Calculated properties

Crystal  Symmetry  Case  Method  Remark  Result  measured
Pd3P2S8  P-3m1  -  GW (G₀W₀@r2SCAN)  -  calculated E_g (direct) 2.74 eV; Z(VBM) 0.73; CBM quasiparticle weight Z 0.74; calculated band gap in the presence of spin-orbit coupling 2.56 eV; calculated minimum direct band gap with spin-orbit coupling 2.72 eV  band gap = 2.0 eV (trigonal layered kagome, single crystal, optical transmittance)
Ba7Pt(BO3)6  R-3  temperature: 600 K  DFT (r2SCAN)  -  frequency at 50% cumulative lattice thermal conductivity for 100 nm grains 41 1/cm; frequency at 90% cumulative lattice thermal conductivity for 100 nm grains 119 1/cm  -
CoVO4  C2/m  -  r2SCAN+U  -  specific heat capacity at constant volume c_V (T = 298 K) 0.585 kJ/(kg K)  -
β-Ga2O3  C2/m  Si-C pair (Si_Ga–C_O)  DFT (r2SCAN)  C_O–Si_Ga(+5) may not be converged  binding energy of the complex (C_O^•••• + Si_Ga^• -> (C_O-Si_Ga)^•••••, energy cost of separating the pair) -0.94 eV  -